DFT results

RbUI4 in C2/m; r2SCAN+rVV10 shifted to the HSE06 gap; n(589 nm) at 21° from the a axis: 1.98; refractive index (589 nm, 36° from c): 2.00; b-axis refractive index at 589 nm: 2.62
BaPbC4N4S4 in C2; DFT-r2SCAN; wavenumber of the lowest-lying optical phonon at the Brillouin zone centre (negative if imaginary): 26.00 cm-1
CuV8O20 in Amm2; DFT-r2SCAN; atomic volume: 13.0 Å³/atom
C16H12Cl2O3 in Cc; DFT-HSE06; calculated band gap: 4.06 eV
WAl3 in Pm-3m; DFT-HSE06; wavenumber of the lowest-lying optical phonon at the Brillouin zone centre (negative if imaginary): 186.3 cm-1
α-MoTe2, uniaxial strain ε = +1% along [0001]; vdW-DF-cx; calculated Eg^dir: 1.008 eV [expt.: MoTe2 (P63/mmc): smallest direct gap 1.06 eV (roughly, as the A exciton's energy, at an unstated temperature, by spectroscopic ellipsometry, on exfoliated multilayer flakes)]
C12H16CuN2O8 in P-1; r2SCAN+rVV10; K0: 30 GPa
Zr8Au4Zn3Hg in Immm; DFT-PBEsol; electronic density of states near the Fermi level (within about 0.4 eV): 0.914 states/eV per atom